DFT results

RaVSe3 [Cmc21] by r2SCAN => largest atomic moment 1.05 μB, magnetisation 0.09 T, lead of parallel spins over the best other order 1 meV per magnetic atom
WSeF2 [P31m] by r2SCAN+U+rVV10 (remark: the magnetic order is undecided) => largest atomic moment 1.51 μB, magnetisation 0.16 T, lead of parallel spins over the best other order 0.0 meV per magnetic atom
Ba9Nb10O30 [P-1] by HSE06 => largest atomic moment 0.28 μB, magnetisation 0.05 T
Sn2VO6 [Pnma] by r2SCAN+U+rVV10 (remark: the magnetic order is undecided) => largest atomic moment 0.78 μB, magnetisation 0.11 T, lead of parallel spins over the best other order 0.0 meV per magnetic atom
Ca3LaCr2Ti2O12 [P1] by r2SCAN+U => largest atomic moment 2.25 μB, magnetisation 0.00 T, lead of parallel spins over the best other order -11 meV per magnetic atom
TiNi [Cc] by r2SCAN (remark: the magnetic order is undecided) => largest atomic moment 0.57 μB, magnetisation 0.00 T, size of the spin polarisation at Fermi level 0.00 %, lead of parallel spins over the best other order -2 meV per magnetic atom
Zr2VAl3 [P4/mmm] by r2SCAN => largest atomic moment 2.17 μB, magnetisation 0.00 T, size of the spin polarisation at Fermi level 0.00 %, lead of parallel spins over the best other order -194 meV per magnetic atom
Cr2Te3 [P-31c] by r2SCAN => largest atomic moment 3.36 μB, magnetisation 0.55 T, size of the spin polarisation at Fermi level 77 %, lead of parallel spins over the best other order 34 meV per magnetic atom; vs measured: ordered moment 2.1 μB (for Cr, neutron diffraction), net moment 0.8 μB/atom (from magnetisation measurements)
Li9V21O40 [I-4] by r2SCAN+U => largest atomic moment 1.53 μB, magnetisation 0.56 T, lead of parallel spins over the best other order 5 meV per magnetic atom
Ca3IrO5 [P-1] by r2SCAN+rVV10 => largest atomic moment 0.48 μB, magnetisation 0.00 T, lead of parallel spins over the best other order -5 meV per magnetic atom
Sn2VO5 [P2_1/c] by r2SCAN+U+rVV10 => largest atomic moment 1.43 μB, lead of parallel spins over the best other order -24 meV per magnetic atom
NiIn2GeO6 [R3] by r2SCAN+U (remark: the magnetic order is undecided) => largest atomic moment 1.70 μB, magnetisation 0.21 T, lead of parallel spins over the best other order 0.0 meV per magnetic atom
La2TbTiO6 [Pmmm] by r2SCAN+U (remark: 4f moments left out) => largest atomic moment 0.40 μB, magnetisation 0.00 T, lead of parallel spins over the best other order -165 meV per magnetic atom
rock-salt CrN by r2SCAN => largest atomic moment 2.33 μB, magnetisation 0.00 T, lead of parallel spins over the best other order -249 meV per magnetic atom; vs measured: ordered moment 2.4 μB (for Cr, in the orthorhombic phase below the Néel point, by neutron diffraction)
Cr2CoGa [Pmma] by r2SCAN (remark: the magnetic order is undecided) => largest atomic moment 2.50 μB, magnetisation 0.00 T, size of the spin polarisation at Fermi level 0.00 %; vs measured: Cr2CoGa (phase not stated): saturation magnetisation 0.0528 T (possibly incomplete atomic order)
CdCr2SeS3 [Imm2] by r2SCAN => largest atomic moment 2.83 μB, magnetisation 0.50 T, lead of parallel spins over the best other order 8 meV per magnetic atom
SrLaTiMoO6 [Pmmm] by r2SCAN => largest atomic moment 1.12 μB, magnetisation 0.00 T, lead of parallel spins over the best other order -318 meV per magnetic atom
Ca2FePdH6 [P4/mmm] by r2SCAN (remark: the magnetic order is undecided) => largest atomic moment 0.68 μB, magnetisation 0.09 T, size of the spin polarisation at Fermi level 54 %, lead of parallel spins over the best other order -5 meV per magnetic atom
Au2CmBr5 [P-1] by r2SCAN+rVV10 => largest atomic moment 6.76 μB, magnetisation 0.00 T, lead of parallel spins over the best other order -2 meV per magnetic atom
Ti3Ag [Pm-3m] by r2SCAN+rVV10 => largest atomic moment 0.90 μB, magnetisation 0.57 T, size of the spin polarisation at Fermi level 59 %, lead of parallel spins over the best other order 7.6 meV per magnetic atom
TaWO3F3 [R3m] by r2SCAN => largest atomic moment 0.63 μB, magnetisation 0.00 T, size of the spin polarisation at Fermi level 0.00 %, lead of parallel spins over the best other order -63 meV per magnetic atom
SrMnO3 [P6_3/mmc] by r2SCAN+U => largest atomic moment 2.51 μB, magnetisation 0.00 T, lead of parallel spins over the best other order -68 meV per magnetic atom; vs measured: SrMnO3 (Pm-3m): ordered moment 2.6 μB (for Mn, 77 K, neutron diffraction)
Sc2IrO5 [R-3m] by r2SCAN (remark: the magnetic order is undecided) => largest atomic moment 0.24 μB, magnetisation 0.06 T, size of the spin polarisation at Fermi level 29 %, lead of parallel spins over the best other order 0.0 meV per magnetic atom
CoSn2O6 [P42/mnm] by r2SCAN+U+rVV10 => largest atomic moment 0.94 μB, magnetisation 0.00 T, lead of parallel spins over the best other order -4 meV per magnetic atom
La2FeRhO6 [P2_1/c] by r2SCAN+U => largest atomic moment 3.92 μB, magnetisation 0.00 T, lead of parallel spins over the best other order -13 meV per magnetic atom
Sc2Al [P63/mmc] by r2SCAN (remark: the magnetic order is undecided) => largest atomic moment 0.32 μB, magnetisation 0.14 T, size of the spin polarisation at Fermi level 54 %, lead of parallel spins over the best other order 2 meV per magnetic atom
TiTaMo [P4/nmm] by r2SCAN (remark: the magnetic order is undecided) => largest atomic moment 0.31 μB, magnetisation 0.00 T, size of the spin polarisation at Fermi level 0.00 %, lead of parallel spins over the best other order -3 meV per magnetic atom
Fe8Ge2Si9 [Cmmm] by r2SCAN => largest atomic moment 0.11 μB, magnetisation 0.00 T, size of the spin polarisation at Fermi level 0.00 %
ScCr2Co [P4mm] by r2SCAN => largest atomic moment 3.06 μB, magnetisation 0.00 T, size of the spin polarisation at Fermi level 0.00 %
Dy3Co6Ge5 [Immm] by r2SCAN (remark: 4f moments left out) => largest atomic moment 1.82 μB, magnetisation 0.00 T, size of the spin polarisation at Fermi level 0.00 %, lead of parallel spins over the best other order -43 meV per magnetic atom
CoHfS3 [C2/m] by r2SCAN+rVV10 => largest atomic moment 2.25 μB, magnetisation 0.00 T, lead of parallel spins over the best other order -63 meV per magnetic atom
Ti5VC4 [C2/m] by r2SCAN => largest atomic moment 0.71 μB, magnetisation 0.00 T, size of the spin polarisation at Fermi level 0.00 %, lead of parallel spins over the best other order -9.8 meV per magnetic atom